DFT results

Task: estimate the DFT-PBEsol result for monoclinic MgCd2ZnSO3 in Pm, #6 (-0.8% uniaxial strain along [010]).
Answer: V/N 15.6 Å^3/atom

Q: What does SevenNet-0 (machine-learned potential) give for RuMo3CN in Imm2?
A: The V/N is 12.2 Å^3/atom.

Q: What does DFT (LDA) give for LiBeP in P63/mmc?
A: The V/N is 11.2 Å^3/atom.
Experiment gives LiBeP (P4/nmm) a volume of 13.15 Å³/atom (diffraction).

Q: What does DFT-r2SCAN give for Fr2Rb3AtO6 in C2/m?
A: The V/N is 22.1 Å^3/atom.

Task: estimate the DFT-r2SCAN result for BaMgH4 in Cmcm.
Answer: V/N 13.5 Å^3/atom

Task: estimate the DFT-r2SCAN result for trigonal Ba3CdGe2O8 in P-3m1, #164.
Answer: V/N 15.9 Å^3/atom

Q: What does DFT-r2SCAN give for monoclinic La3IrPt in C2/m, #12?
A: The V/N is 31.1 Å^3/atom.

Task: estimate the r²SCAN+rVV10 result for orthorhombic CsBa2LaBr8 in Pmmm, #47.
Answer: V/N 37.6 Å^3/atom

Q: What does BEEF-vdW give for tetragonal BaPt2As in I-42d, #122 (at 1.5 GPa)?
A: The V/N is 28.2 Å^3/atom.

Q: What does r²SCAN+D4 give for dehydroxylated pyrophyllite (Al2Si4O11) in P-1, #2?
A: The V/N is 12.8 Å^3/atom.
Measurements on it find a volume of 13.06 Å³/atom (diffraction).

Q: What does DFT-HSE06 give for Zn2HgS3 in I212121?
A: The V/N is 19.6 Å^3/atom.

Task: estimate the r²SCAN+D4 result for rhombohedral ordered Hf0.5Zr0.5 in R-3m, #166.
Answer: V/N 22.8 Å^3/atom